crystal; symmetry; case; measured; functional; result
Sn2SeS; Pmc21; -; -; DFT (PBE); net spin moment 0.00 μB per atom
Rb₆Te₂O₉; C2/c, monoclinic; -; -; DD-r2SCANH with spin-orbit coupling; DD-r2SCANH minimum direct gap minus fundamental gap 0.00 eV
CaLa₂ZrO₆; Ibca, orthorhombic; -; -; r2SCAN meta-GGA; "theoretical density 5.23 g/cm3; signed distance to the hull of all other phases (positive above) 78 meV atom⁻¹; cohesive energy of the solid 6.85 eV/atom"
berndtite (SnS₂); P3̄m1, trigonal; -1.6% biaxial strain in the (0001) plane; unstrained SnS2 (2H (also labelled 1T), trigonal berndtite, P-3m1): C33 39 GPa (single crystal, 295 K, rho*v_L^2 from time-domain Brillouin scattering velocity); PBE+D3(BJ); "second-order elastic constant C33 32.48 GPa; second-order elastic constant C44 9.98 GPa; E_strain 5.830 meV atom⁻¹; ⟨σ∥⟩ (tension positive) -2.469 GPa; Poisson's ratio from the Hill-averaged bulk and shear moduli 0.248"
SrGe₂Br₆; R3, rhombohedral; -; -; rev-vdW-DF2; theoretical density 3.96 g/cm3
CaTiFe3P3; P4/nmm; -; -; r2SCAN+rVV10; theoretical bandgap energy 0.00 eV
Rb₂TiO₃; Cmcm, orthorhombic; -; -; r2SCAN meta-GGA; "DOS effective mass of electrons mde 2.35 m₀; lightest principal electron mass 0.62 m₀; largest principal value of the conduction-band effective mass tensor 8.97 m₀; vertical energy gap from the conduction band edge to the next band up 1.07 eV; DOS effective mass md* for holes 18.20 m₀; effective hole mass mh* along the direction of smallest mass 17.00 m₀"
Y3Si5; P-62m; -; -; r2SCAN meta-GGA; "theoretical density 4.26 g/cm3; signed distance to the hull of all other phases (positive above) 15 meV atom⁻¹; cohesive energy of the solid 5.17 eV/atom; DOS at the Fermi level 0.33 per eV per atom"
La₃Ni₄P₄O₂; I4/mmm, tetragonal; -; -; r2SCAN meta-GGA; net spin moment 0.00 μB per atom
Re₃Ga; Pm3̄n, cubic; -; -; DFT (PBEsol); lowest zone-center optical phonon frequency (negative if imaginary) 59.16 cm⁻¹
Cu2NiO3; C2/m; temperature: 1200; -; PET-OMat, by classical dynamics at 300 K; linear thermal expansivity at 300 K by molecular dynamics using a universal machine-learned force field 12.8 10⁻⁶/K
cubic BAs; F4̄3m, cubic; -; band gap 1.82 eV (zincblende); HSE06@PBE; theoretical bandgap energy 1.83 eV
rhombohedral KNbO₃; -; -; KNbO3 (P4mm): volume 12.98 Å³/atom (diffraction); PET-MAD-S 1.6+D3(BJ) (machine-learned potential); volume per atom 12.9 A^3/atom
Bi₂Se₃; C2/m, monoclinic; -; -; derived from perturbation theory for the dielectric response (r2SCAN); "maximum principal refractive index n_max 4.13; average Born effective charge of Bi 4.39 e"
CsMn₂N₂; I4/mmm, tetragonal; transition: Néel; -; PBE linear response; Curie-Weiss temperature from linear response -3608 K
TiTaRhAl; P4mm, tetragonal; -; -; PET-MAD-S 1.6 (machine-learned potential); lowest zone-center optical phonon frequency (negative if imaginary) 105.1 cm⁻¹
Pb3InS3Br; P3m1; -; -; r2SCAN+rVV10; "theoretical density 6.68 g/cm3; signed distance to the hull of all other phases (positive above) 50 meV atom⁻¹; cohesive energy of the solid 3.49 eV/atom"
B2 MgSc; Pm3̄m, cubic; (110) surface, 10.1 Å film; -; DFT (PBEsol); "average nearest-neighbor distance 3.071 angstrom; geometric slab thickness excluding atomic radii 8.127 angstrom; shortest interatomic distance 3.040 angstrom"
Mn2O3(OH); C2/m; -; -; r2SCAN+U; "G 92 GPa; Young's modulus (Y) 226 GPa"
SnSi₃; P4̄m2, tetragonal; -0.8% uniaxial strain along [100]; -; DFT (PBEsol); "G_Hill 47.07 GPa; Hill-averaged Young's modulus 117.5 GPa; E_strain 0.607 meV atom⁻¹; axial stress under uniaxial loading (tensile positive) -1.079 GPa; Poisson's ratio from the Hill-averaged bulk and shear moduli 0.248; longitudinal sound velocity vl (polycrystalline) 6.203 km/s"
NaAgI₂; P4/mmm, tetragonal; -; -; HSE06 hybrid DFT; theoretical bandgap energy 1.96 eV
SrCaSn; P4/nmm; -; -; r2SCAN+rVV10; net spin moment 0.00 μB per atom
In3AlP4; P-4m2; -; In3AlP4 (alloy, P63mc): band gap 2.05 eV (nanostructure, 300 K, cathodoluminescence); DFT (PBE); theoretical bandgap energy 0.97 eV
Li3LuO3; P21/m; -; -; HSEsol; net spin moment 0.00 μB per atom